First-principles data

When Na3Y2AcS6 (sodium yttrium actinium sulfide) (C2/m, No. 12) is calculated with HSE06, the calculated band gap is 3.43 eV. When LiY2MnS5 (lithium yttrium manganese sulfide) (Cmc21, No. 36) is calculated with HSE06, the calculated band gap is 1.21 eV. We ran r2SCAN on ordered Mg0.5Zn0.5Al3 (Amm2, No. 38) and found that its calculated band gap is 0.00 eV. We ran r2SCAN on V2Co2Rh (P4/mbm) and found that its calculated band gap is 0.00 eV. We ran HSE06 on AgGaO(SO4) (C2/c) and found that its calculated band gap is 3.93 eV. When Fe2As (iron arsenide) (F-43m, No. 216) is calculated with r2SCAN, the calculated band gap is 0.00 eV. Experiment gives Fe2As (P4/nmm) a band gap of 0 eV (metallic, no gap). We ran HSE06 on CdZnMn2Te4 (cadmium zinc manganese telluride) (I-42m, No. 121) and found that its calculated band gap is 2.54 eV. We ran HSE06 on AuBSe2 (I-42d, No. 122) and found that its calculated band gap is 1.64 eV. We ran HSE06 on CdZn4S2Te3 (R3m, No. 160) and found that its calculated band gap is 1.34 eV. We ran r2SCAN+U on Cr5O12 (Pbcn) and found that its calculated band gap is 1.89 eV. When Na4BaCl6 (sodium barium chloride) (Cmcm, No. 63) is calculated with HSE06, the calculated band gap is 6.33 eV. We ran HSE06 on Sr6Co(CN2)2N3 (P21212, No. 18) and found that its calculated band gap is 2.33 eV. We ran r2SCAN+rVV10 on Pr2O2Se (P-3m1) (remark: 4f levels left out) and found that its calculated band gap is 2.49 eV. We ran r2SCAN+rVV10 on Zn2ZrO4 (zinc zirconium oxide) (Imma, No. 74) and found that its calculated band gap is 2.72 eV. We ran HSE06 on BaNdFe2O5 (barium neodymium iron oxide) (Pmma, No. 51) (remark: 4f levels left out) and found that its calculated band gap is 1.83 eV. We ran r2SCAN on intermetallic Mg5Ga3 (I4/mcm, No. 140) and found that its calculated band gap is 0.00 eV. We ran r2SCAN on BaPdO3 (barium palladium oxide) (P63mc, No. 186) (uniaxially strained by +2.4% along [11-20]) and found that its calculated band gap is 1.94 eV. We ran optB86b-vdW on Zr2SbP (P63/mmc) and found that its calculated band gap is 0.00 eV. When RbH3Te (Pnnm, No. 58) is calculated with HSE06, the calculated band gap is 1.32 eV. When Pd5CdSe (palladium cadmium selenide) (P4/mmm, No. 123) is calculated with HSE06, the calculated band gap is 0.00 eV. When Sr3Ge2As4 (P21/c, No. 14) is calculated with HSE06, the calculated band gap is 1.36 eV. We ran WC on Sc2FeCuCo4C2 (I4/mmm, No. 139) (under an applied pressure of 8 GPa) and found that its calculated band gap is 0.00 eV. We ran HSE06 on Ag2WO4 (silver tungsten oxide) (Pnnm, No. 58) and found that its calculated band gap is 2.90 eV. As measured, Ag2WO4 (β) has an optical gap of 2.93 eV (powder, UV-vis diffuse reflectance). When La4Ti5Te3O24 (P1, No. 1) is calculated with HSE06, the calculated band gap is 3.26 eV. We ran HSE06 on intermetallic Cd3NbAu4 (P4/mmm, No. 123) (in the unit cell of Mg3NbAu4) and found that its calculated band gap is 0.00 eV. We ran HSE06 on a random alloy of ZnIn1.5Al0.5Te4 (I-4) and found that its calculated band gap is 1.90 eV. When LuVPO (Pmma, No. 51) ((100) plane strained biaxially by +2%, remaining dimensions unchanged) is calculated with PBEsol+DMFT, the calculated band gap is 0.60 eV. When Sr2AsN2 (C2/m, No. 12) is calculated with HSE06, the calculated band gap is 0.82 eV. We ran r2SCAN on intermetallic Au2In2Sn (P3m1, No. 156) and found that its calculated band gap is 0.00 eV. When SmMo6Se4S4 (P1, No. 1) is calculated with r2SCAN (remark: 4f levels left out), the calculated band gap is 0.06 eV. We ran SOGGA11 on intermetallic V5Cu (Cmmm, No. 65) and found that its calculated band gap is 0.00 eV. When Sc3AlO (scandium aluminum oxide) (Pm-3m, No. 221) is calculated with r2SCAN-L, the calculated band gap is 0.00 eV.